We ran r²SCAN with HSE06 band edges on Mg on Ga's site in Ga3AlO6 (R-3) (site 6c at 0 0 0.18) and found that its emission width at 300 K (electron capture at charge 0) is 0.76 eV.
When Mg3Al14O24 (Cm) is calculated with r2SCAN, the nearest neighbours (Al–O) is 1.74 Å and the nearest neighbours (Mg–O) is 1.88 Å.
When MgTe (F-43m, no. 216) is calculated with HSEsol, the calculated least direct gap is 3.25 eV, the calculated band gap with spin-orbit coupling is 2.96 eV, the density is 3.80 g/cm³ and the energy above competing phases is -473 meV/atom. Experimentally, it has a band gap of 3.6 eV. Experimentally, MgTe (wurtzite, P63mc) has a density of 3.85 g/cm³.
When YAl2N3 (Cmc21) (at 300 K) is calculated with r2SCAN, the lattice thermal conductivity is 19 W/(m K), the isotopically pure lattice thermal conductivity is 19 W/(m K), the lattice thermal conductivity in 100 nm grains is 8.8 W/(m K), the lattice thermal diffusivity is 8.5 mm²/s, the isochoric heat capacity is 2.26 MJ/(m³ K) and the heat capacity weighted anharmonic linewidth percent of frequency is 0.76.
When Mg4Hf (I4/mmm) is calculated with r2SCAN, the states at the Fermi level per eV per atom of its element (Hf 5d) is 1.28.
We ran r2SCAN on Ag2P2O7 (C2/c) and found that its shear modulus is 25.3 GPa, its Young's modulus is 63.0 GPa, its Poisson ratio is 0.25, its density is 4.37 g/cm³, its hydrostatic bulk modulus is 33.7 GPa and its universal anisotropy index is 3.4.
When LiMg<sub>2</sub>TcN<sub>4</sub> (Pmn2<sub>1</sub>, no. 31) is calculated with r2SCAN, the nearest neighbours (Tc–N) is 1.79 Å, the nearest neighbours (Mg–N) is 2.05 Å and the nearest neighbours (Li–N) is 2.07 Å.
When SrZn<sub>11</sub> (I4<sub>1</sub>/amd, no. 141) is calculated with r²SCAN+rVV10, the magnetic moment is 0.00 μB/atom.
We ran r²SCAN+rVV10 on KSn2I6 (C2/m) and found that its daylight through a 10 nm film is 90 %, its width of hyperbolic range is 1.37 eV and its mean interband ε2 from 800 to 2500 nm is 0.24.
When a Heusler Ni<sub>2</sub>TaAl(110) slab (spin polarization neglected) is calculated with r2SCAN, the surface energy is 2.20 J/m2.
When ZrNiCdAl (P-6m2, no. 187) (using the ZrNiAuAl cell parameters) is calculated with LDA, the calculated band gap is 0.00 eV.
When Ru<sub>4</sub>Al<sub>3</sub>Si (R-3m, no. 166) is calculated with r2SCAN, the field gradient Vzz (Si) is -0.61 ×10²¹ V/m² and the field gradient's asymmetry (Si) is 0.00.
We ran r2SCAN on a dilute B solute on Ge's site in CaZnGe (P63/mmc) (remark: with a chemical potential of -1.14 eV for the replaced atom) and found that its heat of solution from its element is 0.82 eV.
When interstitial tantalum (Ta<sub>i</sub>) diffusion in Ge (charge state +2, unpaired electrons: 3) is calculated with HSE06, the migration barrier (in all three dimensions) is 1.42 eV.
We ran r²SCAN with spin–orbit coupling on conduction electrons in CaTiF<sub>6</sub> (Fm-3m, no. 225) (remark: The electrons are so heavy that they may hop rather than move in bands, which the calculation assumes) and found that its Seebeck coefficient at 900 K (doping 1e+18 per cm³) is -888 μV/K, its Seebeck coefficient at 900 K (doping 1e+19 per cm³) is -690 μV/K, its Seebeck coefficient at 900 K (doping 1e+20 per cm³) is -491 μV/K and its Seebeck coefficient at 900 K (doping 1e+21 per cm³) is -291 μV/K.
We ran r²SCAN with HSE06 band edges on Ir3Sb on amorphous SiO2 (remark: a learned potential made the glass; doubtful) and found that its hole barrier is 4.545 eV.